Simulation summary

Nb2Mn2FeAl in Cmcm | PBEsol+DMFT | electronic specific heat coefficient Cel/T: 91.32 mJ/(mol K²)
TaTiPtSe6 in Cm, at 1 GPa | PBEsol+DMFT | electronic specific heat coefficient Cel/T: 12.285 mJ/(mol K²)
AuCd-type NbPt, +5.4% shear strain between [010] and [001] | PBEsol+DMFT | electronic specific heat coefficient Cel/T: 4.272 mJ/(mol K²)
NiSi in P21/c | PBEsol+DMFT | electronic specific heat coefficient Cel/T: 2.018 mJ/(mol K²); vs experiment: NiSi (Pnma): Sommerfeld coefficient = 1.73 mJ/(mol K²)
Pb2SnNb3O9 in Cmmm, +1.12% shear strain between [100] and [001] | PBEsol+DMFT | electronic specific heat coefficient Cel/T: 17.13 mJ/(mol K²)
W5VN6 in P-6m2 | PBEsol+DMFT | electronic specific heat coefficient Cel/T: 14.46 mJ/(mol K²)
B20 manganese silicide (MnSi), +1% biaxial strain in the (110) plane | PBEsol+DMFT | electronic specific heat coefficient Cel/T: 11.694 mJ/(mol K²); vs experiment: unstrained MnSi (P213): Sommerfeld coefficient = 36 mJ/(mol K²)
HfTaV2C4 in C2/m, +1.5% uniaxial strain along [100] | PBEsol+DMFT | electronic specific heat coefficient Cel/T: 9.792 mJ/(mol K²)
Sr8RuRh3 in Pm-3m | PBEsol+DMFT | electronic specific heat coefficient Cel/T: 33.53 mJ/(mol K²)
GdCo2B2 in I4/mmm | PBEsol+DMFT | electronic specific heat coefficient Cel/T: 4.200 mJ/(mol K²)
ordered Zr1.5Ti1.5Sn in P-6m2 | PBEsol+DMFT | electronic specific heat coefficient Cel/T: 11.840 mJ/(mol K²)
Pt4NiAlCo4 in Cmmm | PBEsol+DMFT | electronic specific heat coefficient Cel/T: 185.6 mJ/(mol K²)
Co3Zn in R-3m | PBEsol+DMFT | electronic specific heat coefficient Cel/T: 42.20 mJ/(mol K²)
Mg2Ni3P in P63/mmc, (10-10) surface, 4.2 Å film | PBEsol+DMFT | electronic specific heat coefficient Cel/T: 15.066 mJ/(mol K²)
TiWCo4Ru2Al4 in Pmm2 | PBEsol+DMFT | electronic specific heat coefficient Cel/T: 39.52 mJ/(mol K²)
WV3Se8 in Cm, two-dimensional (2D) nanosheet, 1 layer | PBEsol+DMFT | electronic specific heat coefficient Cel/T: 44.48 mJ/(mol K²)
LiCaRuGa3 in R3m, -0.75% biaxial strain in the (0001) plane | PBEsol+DMFT | electronic specific heat coefficient Cel/T: 12.180 mJ/(mol K²)
Hf2Ti2Mn3Ir in Pmmm, +0.8% biaxial strain in the (100) plane | PBEsol+DMFT | electronic specific heat coefficient Cel/T: 23.296 mJ/(mol K²)
VGeAs in I4mm | PBEsol+DMFT | electronic specific heat coefficient Cel/T: 5.661 mJ/(mol K²)
Fe2InB2 in Cmmm | PBEsol+DMFT (remark: not the ground state) | electronic specific heat coefficient Cel/T: 27.785 mJ/(mol K²)
Co2NiAl in P4/mmm | PBEsol+DMFT | electronic specific heat coefficient Cel/T: 54.92 mJ/(mol K²)
Nb4GaO8 in F-43m | PBEsol+DMFT | electronic specific heat coefficient Cel/T: 12.75 mJ/(mol K²)
TaMo2C2 in C2/m | PBEsol+DMFT | electronic specific heat coefficient Cel/T: 6.080 mJ/(mol K²)
Ti2PtAl3 in Cmmm, +4.5% shear strain between [100] and [010] | PBEsol+DMFT | electronic specific heat coefficient Cel/T: 12.936 mJ/(mol K²)
Mo2P3 in Amm2 | PBEsol+DMFT | electronic specific heat coefficient Cel/T: 2.820 mJ/(mol K²)
La2Mn17 in R-3m | PBEsol+DMFT | electronic specific heat coefficient Cel/T: 206.3 mJ/(mol K²)
YCo3Ni2 in P6/mmm | PBEsol+DMFT | electronic specific heat coefficient Cel/T: 74.46 mJ/(mol K²)
TiCrB4 in P6/mmm | PBEsol+DMFT | electronic specific heat coefficient Cel/T: 10.632 mJ/(mol K²)
Sc3Rh2, slab model of the (0001) surface, about 11 Å thick, with Lu for the outermost Sc | PBEsol+DMFT | electronic specific heat coefficient Cel/T: 8.550 mJ/(mol K²)
Co2GaGe in Fm-3m | PBEsol+DMFT | electronic specific heat coefficient Cel/T: 26.280 mJ/(mol K²)
FeAuZn in P4/nmm | PBEsol+DMFT | electronic specific heat coefficient Cel/T: 41.40 mJ/(mol K²)
Ni6Zn2C in Fm-3m, (1 1 1) surface, 8.3 Å film | PBEsol+DMFT | electronic specific heat coefficient Cel/T: 15.489 mJ/(mol K²)